Calculated properties

DFT (r2SCAN) gives Aurivillius-phase BaBi$_2$Ta$_2$O$_9$ [I4/mmm] an energy above hull (E$_{hull}$) of 17 meV per atom, a cohesive energy (E$_{coh}$) of 5.99 eV atom⁻¹, a volumetric mass density of 9.18 g cm⁻³ and an energy of formation including the spin-orbit interaction of -2.487 eV atom⁻¹.

DFT (r2SCAN) predicts that rhombohedral LiBe$_4$P$_3$ [R$\bar{3}$m] has an energy above hull (E$_{hull}$) of 15 meV per atom, a cohesive energy (E$_{coh}$) of 3.81 eV atom⁻¹ and a volumetric mass density of 2.12 g cm⁻³.

r2SCAN+rVV10 gives monoclinic InSeF [C2/m] an energy above hull (E$_{hull}$) of 38 meV per atom, a cohesive energy (E$_{coh}$) of 3.68 eV atom⁻¹ and a volumetric mass density of 5.58 g cm⁻³.

r2SCAN+rVV10 predicts that triclinic Tl$_4$GeSiS$_6$ [P1] has an energy above hull (E$_{hull}$) of 1 meV per atom, a cohesive energy (E$_{coh}$) of 3.66 eV atom⁻¹, a volumetric mass density of 5.89 g cm⁻³ and an energy of formation including the spin-orbit interaction of -0.543 eV atom⁻¹.

r2SCAN+rVV10 predicts that K3LaU2Te6 [C2/m] has an energy above hull (E$_{hull}$) of 0.0 meV per atom, a cohesive energy (E$_{coh}$) of 4.25 eV atom⁻¹, a volumetric mass density of 5.54 g cm⁻³ and an energy of formation including the spin-orbit interaction of -1.390 eV atom⁻¹.

Experimentally, TeO2 (P41212) has a cohesive energy of 3.57 eV per atom (heats of formation). Experimentally, TeO2 (P43212) has a formation enthalpy of -322.7 kJ/mol, or -1.115 eV/atom (298.15 K). Experimentally, TeO2 (phase not stated) has a density of 5.91 g/cm³ (one of two forms listed, form not named). r2SCAN+rVV10 predicts that monoclinic TeO$_2$ [C2/c] has an energy above hull (E$_{hull}$) of 11 meV per atom, a cohesive energy (E$_{coh}$) of 3.84 eV atom⁻¹, a volumetric mass density of 5.77 g cm⁻³ and an energy of formation including the spin-orbit interaction of -1.091 eV atom⁻¹.

r2SCAN+rVV10 predicts that monoclinic AlSBr [C2/m] has an energy above hull (E$_{hull}$) of 15 meV per atom, a cohesive energy (E$_{coh}$) of 4.01 eV atom⁻¹ and a volumetric mass density of 2.97 g cm⁻³.

r2SCAN+U gives Ba2MnO4 [Pna21] an energy above hull (E$_{hull}$) of 87 meV per atom and a volumetric mass density of 5.55 g cm⁻³.

DFT (r2SCAN) predicts that orthorhombic RaSiN$_2$ [Cmce] has an energy above hull (E$_{hull}$) of 0.0 meV per atom, a cohesive energy (E$_{coh}$) of 5.19 eV atom⁻¹, a volumetric mass density of 7.24 g cm⁻³ and an energy of formation including the spin-orbit interaction of -1.264 eV atom⁻¹.

DFT (r2SCAN) predicts that tetragonal Mg$_2$SiS$_4$ [I$\bar{4}$2m] has an energy above hull (E$_{hull}$) of 53 meV per atom, a cohesive energy (E$_{coh}$) of 4.12 eV atom⁻¹ and a volumetric mass density of 2.08 g cm⁻³.

DFT (r2SCAN) gives hexagonal NaTaSeS [P6$_3$mc] an energy above hull (E$_{hull}$) of 8 meV per atom, a cohesive energy (E$_{coh}$) of 4.85 eV atom⁻¹, a volumetric mass density of 6.92 g cm⁻³ and an energy of formation including the spin-orbit interaction of -1.220 eV atom⁻¹.

DFT (r2SCAN) predicts that Ca4Nb2O9 [P-1] has an energy above hull (E$_{hull}$) of 22 meV per atom, a cohesive energy (E$_{coh}$) of 6.34 eV atom⁻¹ and a volumetric mass density of 4.23 g cm⁻³.

DFT (r2SCAN) gives monoclinic AgIr(SO$_4$)$_2$ [C2/m] an energy above hull (E$_{hull}$) of 0.0 meV per atom, a cohesive energy (E$_{coh}$) of 4.30 eV atom⁻¹, a volumetric mass density of 5.42 g cm⁻³ and an energy of formation including the spin-orbit interaction of -1.084 eV atom⁻¹.

DFT (r2SCAN) predicts that trigonal K$_3$PbCd$_2$F$_9$ [P$\bar{3}$m1] has an energy above hull (E$_{hull}$) of 53 meV per atom, a cohesive energy (E$_{coh}$) of 3.68 eV atom⁻¹, a volumetric mass density of 4.31 g cm⁻³ and an energy of formation including the spin-orbit interaction of -2.631 eV atom⁻¹.

r2SCAN+rVV10 predicts that KCaIBr2 [Cmcm] has an energy above hull (E$_{hull}$) of 17 meV per atom, a cohesive energy (E$_{coh}$) of 3.56 eV atom⁻¹, a volumetric mass density of 3.57 g cm⁻³ and an energy of formation including the spin-orbit interaction of -2.044 eV atom⁻¹.

r2SCAN+rVV10 predicts that monoclinic CsRbAsH [Cm] has an energy above hull (E$_{hull}$) of 39 meV per atom, a cohesive energy (E$_{coh}$) of 2.19 eV atom⁻¹ and a volumetric mass density of 3.96 g cm⁻³.

r2SCAN+U+rVV10 predicts that MnSb2F12 [P-1] has an energy above hull (E$_{hull}$) of 0.0 meV per atom, a volumetric mass density of 4.37 g cm⁻³ and an energy of formation including the spin-orbit interaction of -2.582 eV atom⁻¹.

DFT (r2SCAN) predicts that rhombohedral SrCa$_2$V$_2$O$_8$ [R$\bar{3}$m] has an energy above hull (E$_{hull}$) of 1 meV per atom, a cohesive energy (E$_{coh}$) of 6.02 eV atom⁻¹ and a volumetric mass density of 3.89 g cm⁻³.

r2SCAN+rVV10 gives monoclinic KNaPu$_2$Br$_8$ [P2/m] an energy above hull (E$_{hull}$) of 66 meV per atom, a cohesive energy (E$_{coh}$) of 3.65 eV atom⁻¹, a volumetric mass density of 4.71 g cm⁻³ and an energy of formation including the spin-orbit interaction of -1.851 eV atom⁻¹.

r2SCAN+rVV10 predicts that monoclinic K$_5$Ti$_2$S$_6$ [C2/c] has an energy above hull (E$_{hull}$) of 13 meV per atom, a cohesive energy (E$_{coh}$) of 4.11 eV atom⁻¹ and a volumetric mass density of 2.05 g cm⁻³.

r2SCAN+rVV10 predicts that trigonal CsInGeCl$_6$ [P312] has an energy above hull (E$_{hull}$) of 63 meV per atom, a cohesive energy (E$_{coh}$) of 3.19 eV atom⁻¹ and a volumetric mass density of 2.93 g cm⁻³.

r2SCAN+rVV10 gives trigonal TlAgNpCl$_6$ [P$\bar{3}$1c] an energy above hull (E$_{hull}$) of 27 meV per atom, a cohesive energy (E$_{coh}$) of 3.68 eV atom⁻¹, a volumetric mass density of 4.54 g cm⁻³ and an energy of formation including the spin-orbit interaction of -1.617 eV atom⁻¹.

Measurements on H3BO3 (P-1) find a cohesive energy of 3057.5 kJ/mol (298.15 K, enthalpy of atomisation at 298 K) and a density of 1.5 g/cm³ (sassolite, calculated from unit cell). r2SCAN+rVV10 gives triclinic H$_3$BO$_3$ an energy above hull (E$_{hull}$) of 0.0 meV per atom, a cohesive energy (E$_{coh}$) of 4.76 eV atom⁻¹ and a volumetric mass density of 1.69 g cm⁻³.

r2SCAN+rVV10 gives LiScIn2Br6 [P21/c] an energy above hull (E$_{hull}$) of 10 meV per atom, a cohesive energy (E$_{coh}$) of 3.42 eV atom⁻¹ and a volumetric mass density of 4.41 g cm⁻³.

r2SCAN+U gives CoSeO4·H2O [C2/c] an energy above hull (E$_{hull}$) of 0.0 meV per atom and a volumetric mass density of 3.80 g cm⁻³.

DFT (r2SCAN) gives monoclinic CaBiO$_2$F [P2$_1$/m] an energy above hull (E$_{hull}$) of 51 meV per atom, a cohesive energy (E$_{coh}$) of 4.72 eV atom⁻¹, a volumetric mass density of 5.92 g cm⁻³ and an energy of formation including the spin-orbit interaction of -2.458 eV atom⁻¹.

DFT (r2SCAN) predicts that tetragonal SrCaCu$_2$O$_4$ [I4/mmm] has an energy above hull (E$_{hull}$) of 26 meV per atom, a cohesive energy (E$_{coh}$) of 4.83 eV atom⁻¹ and a volumetric mass density of 5.32 g cm⁻³.

r2SCAN+rVV10 predicts that K3RaBr4 [P63/mmc] has an energy above hull (E$_{hull}$) of 33 meV per atom, a cohesive energy (E$_{coh}$) of 3.22 eV atom⁻¹, a volumetric mass density of 3.75 g cm⁻³ and an energy of formation including the spin-orbit interaction of -1.894 eV atom⁻¹.

DFT (r2SCAN) predicts that HgFe(SCN)4 [I-4] has an energy above hull (E$_{hull}$) of 298 meV per atom, a cohesive energy (E$_{coh}$) of 4.61 eV atom⁻¹, a volumetric mass density of 2.87 g cm⁻³ and an energy of formation including the spin-orbit interaction of 0.147 eV atom⁻¹.

r2SCAN+rVV10 predicts that trigonal LiTlReCl$_6$ [P$\bar{3}$1c] has an energy above hull (E$_{hull}$) of 37 meV per atom, a cohesive energy (E$_{coh}$) of 3.47 eV atom⁻¹, a volumetric mass density of 4.18 g cm⁻³ and an energy of formation including the spin-orbit interaction of -1.236 eV atom⁻¹.

r2SCAN+rVV10 gives monoclinic CsRb$_2$PaS$_4$ [C2/m] an energy above hull (E$_{hull}$) of 3 meV per atom, a cohesive energy (E$_{coh}$) of 4.40 eV atom⁻¹, a volumetric mass density of 4.40 g cm⁻³ and an energy of formation including the spin-orbit interaction of -1.708 eV atom⁻¹.

DFT (r2SCAN) gives rhombohedral BaSrBiSbO$_6$ [R3] an energy above hull (E$_{hull}$) of 21 meV per atom, a cohesive energy (E$_{coh}$) of 4.79 eV atom⁻¹, a volumetric mass density of 7.08 g cm⁻³ and an energy of formation including the spin-orbit interaction of -2.165 eV atom⁻¹.